DFT results

r2SCAN gives the Ru 3d core level of ruthenium(VIII) oxide [C2/c] (reference: ruthenium, in space group 194) an electron binding energy with the valence band edge Ev taken as zero of 284.20 eV, a core-level binding energy shift of 4.20 eV, an initial-state shift of 1.92 eV and a screening contribution to ΔEB of 2.28 eV.
r2SCAN predicts that Ca5Ga2Ge [I4/mcm] has a plasma energy of 1.95 eV, a vF,rms of 2.50 ×10⁵ m/s, a product of electrical resistivity ρ and carrier mean free path λ of 35.6 ×10⁻¹⁶ Ω m², a ħω_p,min of 1.85 eV, a maximum plasma energy ħω_p of 2.00 eV and a ρ × λ (best axis) of 34.9 ×10⁻¹⁶ Ω m².
r2SCAN gives ordered PbZr0.25Ti0.75O3 [I4mm] a mean force-constant self-term for Pb of 98 N/m, a mean force-constant self-term for Zr of 363 N/m, a mean force-constant self-term for Ti of 373 N/m and a mean force-constant self-term for O of 169 N/m.
PBEsol gives stannite Cu2CdGeTe4 (+3% [110]/[001] shear strain) an energy relative to the unstrained structure of 2.170 meV per atom and a shear component of the stress tensor of 0.848 GPa.
HSE06 gives ordered MgSnAs0.5P1.5 [C2] a theoretical Eg of 1.9 eV.
r2SCAN gives a (20-1)-oriented surface of Ag3IO6 [C2/m] a surface formation energy of 0.4 J m-2.
r2SCAN shifted to the HSE06 gap gives PdF2 [P3121] a photon energy hν at the 1 per micron onset of direct absorption of 3.00 eV, a theoretical energy difference ΔE (absorption onset minus band gap) of 0.17 eV, a photon energy hν at the 10 per micron onset of direct absorption of 3.16 eV, a coefficient of direct absorption for 589 nm light of 0.00 per μm and a maximum theoretical PV efficiency for a 0.5-micrometer-thick absorber (direct absorption only) of 4.2 %.
LDA gives LiNbRuGe [F-43m] (remark: without LO-TO splitting) a highest-frequency Γ mode without LO–TO splitting of 447 cm^-1.
r2SCAN predicts that SrCaZnAsP [Cmc21] has an absolute value of eQV_zz/h at the calcium nucleus of 1.49 MHz, a highest-frequency Ca NQR line of 0.315 MHz, an electric field gradient Vzz at Zn of 2.54 ×10²¹ V/m², an EFG asymmetry parameter η at the Zn site of 0.59, an absolute value of eQV_zz/h at the zinc nucleus of 7.48 MHz and a highest-frequency Zn NQR line of 2.12 MHz.
HSE06 gives ordered TiGa0.5Al0.5 [Fm-3m] (remark: doubtful: the cell is unstable against strain in DFT) a C11 of 93.38 GPa, a C12 of 135.9 GPa and a C44 of 62.68 GPa.
Boltzmann equation in r2SCAN predicts that rock-salt SrO [Fm-3m] has a r2SCAN BTE coherent share of κ_lat at 300 K of 0.83 %, a ratio of κL in the most conductive direction to that in the least conductive at 300 K (Boltzmann transport, r²SCAN) of 1.00, a smallest principal value of the lattice thermal conductivity tensor at 300 K from the Boltzmann transport equation with r²SCAN of 13.44 W/(m·K), a mean relative phonon linewidth at 300 K (BTE, r2SCAN) of 2.86 % and a directionally averaged lattice contribution to the thermal conductivity at 300 K (DFT, r2SCAN) of 13.4 W/(m·K). When it is measured, the thermal conductivity is 10 W/(m K) (300 K).
r2SCAN+rVV10 predicts that HfTe2S6 [C2/m] has an E_hull of 82 meV per atom, a cohesion energy of 3.89 eV atom⁻¹, a crystal density of 4.75 g/cm3 and a formation energy per atom including spin-orbit coupling of -0.526 eV atom⁻¹.
r2SCAN gives Ba2ScIrO6 [Fm-3m] a phonon free energy Fph(50 K) of 55 meV per atom, a phonon free energy Fph(100 K) of 54 meV per atom, a phonon free energy Fph(200 K) of 42 meV per atom, a phonon free energy Fph(298 K) of 23 meV per atom, a phonon free energy Fph(600 K) of -75 meV per atom and a phonon free energy Fph(1000 K) of -261 meV per atom.
r2SCAN+rVV10 predicts that (H3O)SbBr6·2H2O [P21/c] has a 5s-projected electron count per Sb site in the occupied bands of 1.4, an occupied Sb 5s band centre relative to the VBM of -9.85 eV, a 5p-projected electron count per Sb site in the occupied bands of 1.8, an occupied Sb 5p band centre relative to the VBM of -3.98 eV, a 2p-projected electron count per O site in the occupied bands of 5.0 and an occupied O 2p band centre relative to the VBM of -5.39 eV.
r2SCAN gives VCr2 [I4/mmm] a formation energy per atom of 0.0 eV atom⁻¹.
r2SCAN+rVV10 with HSE06 band edges predicts that a film of rhombohedral GeTe(11-20) on MoSe2(0001) has a conduction band offset (GeTe relative to MoSe2) of -0.104 eV.
r2SCAN predicts that Hf2TiNi9 [P4/mmm] has a ⟨q_Bader⟩(Hf) of 1.61 e, a ⟨q_Bader⟩(Ti) of 1.47 e and a ⟨q_Bader⟩(Ni) of -0.52 e.
r2SCAN gives Hf2Rh3In2 [R-3m] a plasma energy of 3.54 eV, a vF,rms of 5.69 ×10⁵ m/s, a product of electrical resistivity ρ and carrier mean free path λ of 23.6 ×10⁻¹⁶ Ω m², a ħω_p,min of 3.31 eV, a maximum plasma energy ħω_p of 3.94 eV and a ρ × λ (best axis) of 18.7 ×10⁻¹⁶ Ω m².
PBEsol predicts that Mo2Al [P-3m1] has a formation energy per atom of -0.1 eV atom⁻¹.
r2SCAN shifted to the HSE06 gap+SOC predicts that Bi2SnS4 [R-3m] has a n∞ of 4.32, a high-frequency relative permittivity of 18.7, an index of refraction at 589 nm of 4.56, a birefringence Δn at long wavelengths of 0.340, a birefringence at a wavelength of 589 nm of 0.096 and a photon energy hν at the 1 per micron onset of direct absorption of 0.75 eV.
r2SCAN+rVV10 gives KPbInCl6 [P-31c] a formation energy per atom of -1.6 eV atom⁻¹.
r2SCAN+rVV10 shifted to the HSE06 gap gives Rb2NaGaI4 [P2/m] a n∞ of 1.93, a high-frequency relative permittivity of 3.74, an index of refraction at 589 nm of 2.01, a birefringence Δn at long wavelengths of 0.025, a birefringence at a wavelength of 589 nm of 0.031 and a reciprocal dispersive power of 16.
r2SCAN with HSE06 band edges gives the β-Ga2O3(100)–In interface (remark: this method failed its lab check) a hole barrier height of 3.63 eV.
RPBE gives a (100)-oriented surface of BaPtGe3 [I4mm] a DFT-RPBE adsorption energy Ead of molecularly adsorbed CO2 of -0.45 eV.
r2SCAN gives silver(I) selenide [Cmcm] a mh* along a of 0.22 m_0, a hole effective mass along the b axis of 1.2 m_0 and a mh* (∥ c) of 2.5 m_0. Experimentally, Ag2Se (P212121) has a hole mass of 0.54 m_e.
HSE12 gives ordered Cd0.25Mg0.75Te [Pmm2] a V/N of 34 A^3/atom.
HSE06 gives Ti6IrBi [Pm-3] (under 3 GPa pressure) a theoretical Eg of 0.0 eV.
r2SCAN predicts that double perovskite Ba2MgTeO6 has a phonon free energy Fph(50 K) of 60 meV per atom, a phonon free energy Fph(100 K) of 58 meV per atom, a phonon free energy Fph(200 K) of 48 meV per atom, a phonon free energy Fph(298 K) of 30 meV per atom, a phonon free energy Fph(600 K) of -63 meV per atom and a phonon free energy Fph(1000 K) of -243 meV per atom.
r2SCAN predicts that ordered Mn2NiGe0.5Si0.5 [P-4m2] has a DOS at EF of 0.44 per eV per atom.
r2SCAN+rVV10 gives ordered CdSnAs0.5P1.5 [C2] a root-mean-square displacement of cadmium atoms along a at 298 K of 0.127 Å, a b-axis RMS displacement of Cd at 298 K of 0.126 Å, a square root of the c-axis mean-square displacement (MSD) of Cd at 298 K of 0.124 Å, a root-mean-square displacement of tin atoms along a at 298 K of 0.097 Å, a b-axis RMS displacement of Sn at 298 K of 0.104 Å and a square root of the c-axis mean-square displacement (MSD) of Sn at 298 K of 0.102 Å.
r2SCAN predicts that TaAgZn2 [P4/mmm] has a partial DOS of Ta 5d states at EF per eV and Ta atom of 0.66, a partial DOS of Ag 4d states at EF per eV and Ag atom of 0.035 and a partial DOS of Zn 3d states at EF per eV and Zn atom of 0.011.
r2SCAN gives LaSc2Fe [P4/mmm] a 3d-projected electron count per Fe site in the occupied bands of 6.9 and a Fe 3d-band center vs. EF (occupied states) of -1.89 eV.